Computed values

crystal	symmetry	system	method	remark	result	experimental value
Ni7Rh4H4	I4/mmm	-	r2SCAN meta-GGA	the magnetic order is undecided	maximum atomic magnetic moment μ<sub>max</sub> 0.80 Bohr magnetons; magnetisation μ<sub>0M</sub> 0.31 T; absolute spin polarisation at the Fermi level 34 %; magnetic energy difference ΔE = E<sub>other</sub> − E<sub>FM</sub> (lowest-energy other order) 3 meV per magnetic atom	-
hexagonal diamond Si	P6<sub>3</sub>/mmc	-	DFT (PBEsol)	-	C<sub>33</sub> 211.3 GPa; C<sub>44</sub> 47.33 GPa; polycrystalline Poisson's ratio ν (Hill average) 0.234; calculated Vickers hardness (empirical relation) 9.162 GPa; isotropic aggregate V<sub>P</sub> 8.663 km s⁻¹; transverse elastic wave velocity in the polycrystal 5.103 km s⁻¹	Si (Fd-3m): Poisson's ratio = 0.223 (isotropic aggregate from single-crystal elastic data), microindentation hardness = 1150 kgf/mm², longitudinal speed of sound = 8.95 km/s (298 K, isotropic average from elastic moduli); Si (diamond, Fd-3m): transverse speed of sound = 5845 m/s (298 K)
Sr<sub>2</sub>MgP<sub>2</sub>	Cmc2<sub>1</sub>	-	HSE06 hybrid DFT	-	mean atomic volume 26.8 Å^3/atom	-
LaTh<sub>2</sub>O<sub>4</sub>N	R3m	-	HSE06 hybrid DFT	-	computed lowest direct bandgap 4.18 eV	-
V<sub>2</sub>MoO<sub>6</sub>	C2/m	-	r²SCAN+U	-	density 5.22 g cm⁻³; E<sub>hull</sub> (compound itself excluded from the hull) 7 meV atom⁻¹; electronic density of states at the Fermi level N(E<sub>F</sub>) 0.16 per eV per atom	-
InGaS<sub>2</sub>	P-6m2	-	DFT-LDA	-	ΔH<sub>f</sub> -0.64 eV atom⁻¹	-
TiSn<sub>2</sub>S<sub>6</sub>	C2/m	2D slab, layer count 1	PBE+D3(BJ)	-	cleaving energy 0.36 J/m^2	-
Sr3Tl	Pm-3m	-	r2SCAN meta-GGA	-	density 4.82 g cm⁻³; crystal binding energy relative to isolated atoms 2.03 eV atom⁻¹	-
InAlP<sub>2</sub>	R-3m	-	WC	-	computed electronic band gap 0.00 eV	Al0.5In0.5P (alloy, F-43m): smallest direct gap = 2.69 eV (film, 5 K)
ZrWN	P3m1	-	DFT (PBE)	-	(ρλ)_ab 13.84 10⁻¹⁶ Ω m²; out-of-plane (c-axis) ρλ product 12.61 10⁻¹⁶ Ω m²	-
Zn2BeF6	P-31m	-	r²SCAN+rVV10	-	ΔH<sub>f</sub> -2.75 eV atom⁻¹	-
KTi₂F₇	C2/c	-	r²SCAN+U	-	maximum atomic magnetic moment μ<sub>max</sub> 0.73 Bohr magnetons; magnetisation μ<sub>0M</sub> 0.15 T; magnetic energy difference ΔE = E<sub>other</sub> − E<sub>FM</sub> (lowest-energy other order) 3 meV per magnetic atom	-
KNiO<sub>2</sub>	I-42d	-	r2SCAN meta-GGA	-	maximum atomic magnetic moment μ<sub>max</sub> 1.66 Bohr magnetons; magnetisation μ<sub>0M</sub> 0.00 T; magnetic energy difference ΔE = E<sub>other</sub> − E<sub>FM</sub> (lowest-energy other order) -186.7 meV per magnetic atom	-
La<sub>2</sub>SnS<sub>5</sub>	Pbam	-	r2SCAN meta-GGA	-	G 38 GPa; Young's modulus of elasticity 97 GPa	-
LaAuSb2	P4/nmm	-	r²SCAN+rVV10	-	mean atomic volume 26.1 Å^3/atom	volume = 25.66 Å³/atom (diffraction)
B2 ZrRu	-	-	r2SCAN meta-GGA	-	mean atomic volume 17.3 Å^3/atom	volume = 17.21 Å³/atom (diffraction)
CsScF₄	P4/mmm	-	HSE06 hybrid DFT	-	computed electronic band gap 8.42 eV	-
antiperovskite Sr<sub>3</sub>NSb	Pm-3m	under 1 GPa	HSE06@PBE	-	computed electronic band gap 1.12 eV	Sr3NSb (Pm-3m) at ambient pressure: band gap = 1.15 eV (powder, diffuse reflectance)
NiI	Fm-3m	-	r2SCAN meta-GGA	-	D(E) averaged from about 0.2 eV below to about 0.2 eV above E<sub>F</sub> 0.783 states/eV per atom; average electron speed at the Fermi level 5.682 10⁵ m/s; directionally averaged bare plasma frequency 5.817 eV; (ρλ)_avg over directions 8.474 10⁻¹⁶ Ω m²	-
TiMoN<sub>2</sub>	P-6m2	fixed HfMoN<sub>2</sub> cell	DFT (PBEsol)	-	average nearest-neighbor distance 2.194 angstrom; average distance from the Ti site to its 6 nearest neighbors 2.220 angstrom	-
cubic Mg<sub>2</sub>Ge	-	-	DD-RSH-CAM with spin-orbit coupling	-	computed electronic band gap 0.42 eV	band gap = 0.55 eV (polycrystal, thermal gap, extrapolated to 0 K)
Au<sub>2</sub>P<sub>3</sub>	C2/m	-	r²SCAN, for the best-conducting or the mean polarisation	-	photon energy at which the interband ε<sub>2</sub> reaches 1 for the best-conducting or the mean polarization 0.38 eV	-
Ba<sub>2</sub>AsI	R-3m	-	r²SCAN+rVV10	-	conduction-band effective mass 0.44 m₀	-
Na<sub>2</sub>W<sub>5</sub>O<sub>16</sub>	Fmm2	-	r2SCAN meta-GGA	-	mean atomic volume 12.8 Å^3/atom	-